Bi2 O6 Ti1 Zn1 (P4mm, #99); r²SCAN; energy above hull 60 meV/atom; cohesive energy 4.71 eV/atom; density 7.74 g/cm³; formation energy with spin-orbit coupling -1.838 eV/atom
La3 O6 Sc1 (R-3, #148); r²SCAN; vibrational free energy (50 K) 51 meV/atom; vibrational free energy (100 K) 50 meV/atom; vibrational free energy (200 K) 38 meV/atom; vibrational free energy (298 K) 18 meV/atom; vibrational free energy (600 K) -82 meV/atom; vibrational free energy (1000 K) -273 meV/atom
vacancy-ordered double perovskite K2OsBr6; GGA-PBEsol; volume 29.4 Å³/atom [experiment: volume 30.35 Å³/atom (diffraction)]
Y3MnO7 (C2221); r2SCAN+U; bulk modulus 156 GPa